rMGGAC gives C6Al2Cl10N2S4 (P-1, No. 2) (at 1.5 GPa) a calculated VBM–CBM gap of 1.06 eV. TM predicts that Au2Si (Cmc21) has a calculated VBM–CBM gap of 0.00 eV. optB88-vdW predicts that the (11-20) surface of Co3AgCu2 (P3m1) (5.1 Å film) has a calculated VBM–CBM gap of 0.00 eV. HSE06 hybrid DFT predicts that BaMg2InGa (I4mm, No. 107) has a calculated VBM–CBM gap of 0.00 eV. HSE06 hybrid DFT gives ordered Cd0.75Zn0.25O (Cmmm, No. 65) a calculated VBM–CBM gap of 0.92 eV. In experiments on Cd0.75Zn0.25O (alloy, Fm-3m), the optical gap is 2.8 eV. r2SCAN+SOC predicts that BaLa2Ir (R-3m, No. 166) (-0.5% biaxial strain in the (0001) plane) has a calculated VBM–CBM gap of 0.00 eV. optB88-vdW predicts that HfNi2Al5 (I4/mmm, No. 139) (-4.5% biaxial strain in the (001) plane, other dimensions held) has a calculated VBM–CBM gap of 0.00 eV. HSE06 hybrid DFT gives Ca2LaTaO6 (P21) a calculated VBM–CBM gap of 5.93 eV. HSE06 hybrid DFT predicts that PrSbO4 (P2_1/c, No. 14) (remark: 4f levels left out) has a calculated VBM–CBM gap of 4.08 eV. HSE06 hybrid DFT gives C8H10KNO6S (P-1, No. 2) a calculated VBM–CBM gap of 4.65 eV. r2SCAN meta-GGA predicts that Ba3SbO6 (P2_1/c, No. 14) has a calculated VBM–CBM gap of 0.00 eV. r2SCAN meta-GGA predicts that GeSn2 (P3m1, No. 156) (+1.5% uniaxial strain along [0001]) has a calculated VBM–CBM gap of 0.00 eV.